Computed values

formula; space group; system; theory; remark; result; measured
tetragonal MnSr₂O₃F; P4/nmm; -; r²SCAN; -; "density ρ 5.14 g/cc; signed distance to the hull of all other phases (positive above) 27 meV per atom; cohesive energy per atom 5.33 eV atom⁻¹"; -
rhombohedral PdLiF₂; R3̄m; compare: mixture; RPBE; -; "RPBE equilibrium volume 11.87 A^3/atom; E_form (GGA-RPBE) -1.831 eV atom⁻¹"; -
Ca5Sn2As6; Pbam; -; r²SCAN; -; "density ρ 4.38 g/cc; signed distance to the hull of all other phases (positive above) 10 meV per atom; cohesive energy per atom 3.65 eV atom⁻¹"; -
monoclinic Al₄Li₉; C2/m; -; r2SCAN+rVV10, from the Fermi surface; -; ⟨ħω_p⟩ 4.10 eV; -
trigonal W₂SSeTe₂; P3m1; -; DFT-LDA; -; lowest zone-centre optic mode frequency (negative when imaginary) 28.93 cm^-1; -
wurtzite cadmium monosulfide; P6₃mc; at 1.5 GPa; GGA-PBEsol; -; bulk modulus K 68 GPa; CdS (P63mc) at ambient pressure: bulk modulus = 59 GPa
triclinic Cd₁₃Sb₁₀; P1̄; -; r2SCAN+rVV10; -; Young's modulus 56 GPa; -
rhombohedral Nb₂Sc₂C₃; R3̄m; -; r2SCAN+rVV10; -; net magnetization 0.00 μB/atom; -
cubic Be₂Gd; Fd3̄m; -; r2SCAN+rVV10; -; bulk modulus K 71 GPa; -
orthorhombic MgRbHF₂; Pmma; -; r2SCAN+rVV10; -; "density ρ 3.71 g/cc; signed distance to the hull of all other phases (positive above) 17 meV per atom; cohesive energy per atom 3.85 eV atom⁻¹"; -
trigonal ZnBeS₂; P3m1; +3% uniaxial strain along [0001]; GGA-PBEsol; -; "lowest zone-centre optic mode frequency (negative when imaginary) 110.5 cm^-1; isotropic average of the lattice thermal conductivity tensor at 300 K 28.28 W/(m K); κL perpendicular to c at 300 K 30.19 W/(m K); phonon thermal conductivity along the c-axis at 300 K 24.44 W/(m K); directionally averaged lattice thermal conductivity at 300 K without isotope scattering 30.29 W/(m K)"; -
tetragonal NbSiC₂; P4̄m2; -; r2SCAN+SOC; -; density of states within about 0.2 eV of the Fermi energy 0.280 states/eV per atom; -
tetragonal Ta₄La₃N₃; P4/nmm; -; r²SCAN; -; enthalpy of formation -0.83 eV atom⁻¹; -
trigonal SnSi₅; P3m1; Ga_Si (site 2 of 5), 20% Ga; GGA-PBEsol; -; calculated energy of the lowest unoccupied state relative to the highest occupied state 0.000 eV; -
hexagonal ordered Ta₀.₅Nb₀.₅Ge; P6̄m2; -; PET-MAD-S 1.6 (machine-learned potential); -; enthalpy of formation 0.23 eV atom⁻¹; -
hexagonal Tb₃Ba₃B₅O₁₅; P6₃mc; -; a learned potential, quasi-harmonic to first order, on a structure that the potential relaxed and DFT didn't; -; "orientationally averaged coefficient of linear thermal expansion α at 300 K from a machine-learned interatomic potential 9.8 ×10⁻⁶ K⁻¹; MLIP-predicted mean CLTE, 300 K to 1000 K 10.9 ×10⁻⁶ K⁻¹; thermodynamic Grüneisen parameter at 300 K computed with a machine-learned interatomic potential 1.50; MLIP-predicted isochoric thermal pressure coefficient at 300 K 3.31 MPa/K; a-axis CTE at 300 K (MLIP) 6.0 ×10⁻⁶ K⁻¹; b-axis CTE at 300 K (ML potential) 6.0 ×10⁻⁶ K⁻¹"; -
monoclinic double perovskite CrSr₂SbO₆; C2/m; -; r2SCAN+U; -; calculated minimum direct energy gap 2.09 eV; -
orthorhombic SnAg₂Se₃; Imm2; -; r2SCAN+rVV10; -; average volume per atom 27.3 A^3/atom; -
Dy3NiPd2Sn3; P-62m; -; GGA-PBE; 4f moments left out; net magnetization 0.00 μB/atom; -
tetragonal Ni₂TbP₂; I4/mmm; -; GGA-PBEsol; -; "average linear CTE at 300 K from full quasi-harmonic PBEsol calculations 12.5 ×10⁻⁶ K⁻¹; degree of compensation of positive thermal expansion by NTE modes at T = 300 K, calculated with PBEsol 0.0 %"; -
orthorhombic CoTe2; Pnnm; -; GGA-PBE; -; "density ρ 7.90 g/cc; signed distance to the hull of all other phases (positive above) 23 meV per atom; cohesive energy per atom 3.45 eV atom⁻¹; DOS(EF) 0.82 per eV per atom"; density = 8 g/cm³ (marcasite, from X-ray cell), cohesive energy = 3.1 eV per atom (marcasite, atomization enthalpy at 298 K, emf cell)
hexagonal TiYSeS; P6₃mc; -; GGA-PBE; -; "G-modulus 54 GPa; Young's modulus 137 GPa"; -
α-quartz SiO2; P3221; -; GGA-PBEsol; -; average volume per atom 12.9 A^3/atom; volume = 12.57 Å³/atom (diffraction)
rhombohedral PtIr₃Gd₂; R3̄m; -; r²SCAN; -; average volume per atom 18.2 A^3/atom; -
2H-copper(I) gallium oxide; -; -; GGA-PBEsol; without LO-TO splitting; maximum zone-center phonon frequency (no LO-TO splitting) 750 cm^-1; CuGaO2 (rhombohedral delafossite, R-3m): highest zone-centre phonon = 729 cm⁻¹ (Raman spectroscopy)
monoclinic GeWO₄; C2/c; -; the Bethe-Salpeter equation (on r2SCAN's bands); -; "BSE binding energy of the lowest singlet exciton 0.533 eV; energy of the first bright exciton relative to the lowest singlet exciton 0.000 meV; total oscillator strength of the first bright excitonic transition 2.28 per nm³; oscillator strength of the first bright exciton along its strongest polarization direction 6.8 per nm³; energy of the lowest singlet exciton relative to the lowest triplet 120.5 meV"; -
CaHgCl4; P21/c; -; r²SCAN; -; net magnetization 0.00 μB/atom; -
hexagonal PdCa₂; P6̄2m; wavelength: 633, thickness: 10; GGA-PBEsol; -; "minimum plasma frequency over polarization directions 2.55 eV; R at 633 nm 65 %; localized surface plasmon resonance quality factor −ε1/ε2 at 633 nm 0.77; CIELAB L* 80; colour coordinate a* 1; b* 14"; -
cubic PtScGe; F4̄3m; -; r²SCAN; -; "density ρ 8.94 g/cc; cohesive energy per atom 5.57 eV atom⁻¹; DOS(EF) 0.846 per eV per atom"; -
Ca2TeSe; P4/mmm; -; GGA-PBEsol; -; "polycrystalline shear wave velocity 2.639 km/s; θD from the mean sound velocity 285.6 K"; -
trigonal ZnHgSSe; P3m1; -; GGA-PBE; -; "elastic stiffness coefficient c44 17.20 GPa; ν (Hill average) 0.332; longitudinal sound velocity vl (polycrystalline) 3.574 km/s; polycrystalline shear wave velocity 1.794 km/s; θD from the mean sound velocity 204.4 K"; -
orthorhombic ordered Si₀.₅Ge₀.₅; Imm2; -; GGA-PBE; -; average volume per atom 23.4 A^3/atom; -